{"compound": "Ca2Cu6P5", "space_group": "I4/mmm, No. 139", "method": "DFT-PBEsol", "calculated band gap Eg [eV]": 0.00, "measured": "band gap = 0 eV (a metal, no gap)"}
{"compound": "RbRuO3", "space_group": "R-3m", "method": "DFT-HSE06", "calculated band gap Eg [eV]": 0.00}
{"compound": "TlCuThTe3", "space_group": "Cmcm, No. 63", "method": "DFT-HSE06", "calculated band gap Eg [eV]": 1.59}
{"compound": "Mo2Pt2Se5Te3", "space_group": "P3m1, No. 156", "method": "DFT-HSE06", "calculated band gap Eg [eV]": 0.00}
{"compound": "ordered In0.5Ga0.5Bi", "space_group": "P-4m2, No. 115", "method": "HSE03", "calculated band gap Eg [eV]": 0.00}
{"compound": "rock-salt MgS", "method": "DFT-HSE06", "calculated band gap Eg [eV]": 3.79}
{"compound": "PtAuIn3", "space_group": "P2/m, No. 10", "system": "1 + 1 superlattice", "method": "DFT-HSE06", "calculated band gap Eg [eV]": 0.00}
{"compound": "CaSmCuO3Cl", "space_group": "P4/nmm, No. 129", "method": "DFT-HSE06", "remark": "4f levels left out", "calculated band gap Eg [eV]": 2.75}
{"compound": "Ge2Si", "space_group": "P-3m1, No. 164", "system": "+1.5% biaxial strain in the (0001) plane, other dimensions held", "method": "DFT-HSE06", "calculated band gap Eg [eV]": 0.94}
{"compound": "Bi2SbS4", "space_group": "Imma, No. 74", "system": "-2% uniaxial strain along [100]", "method": "DFT (LDA)", "calculated band gap Eg [eV]": 0.00}
{"compound": "La2Pt3Sn", "space_group": "P6_3/mmc, No. 194", "method": "DFT-r2SCAN", "calculated band gap Eg [eV]": 0.00}
{"compound": "ordered GeS0.5Se1.5", "space_group": "Cm, No. 8", "system": "-3.6% biaxial strain in the (001) plane", "method": "QSGW", "calculated band gap Eg [eV]": 2.80}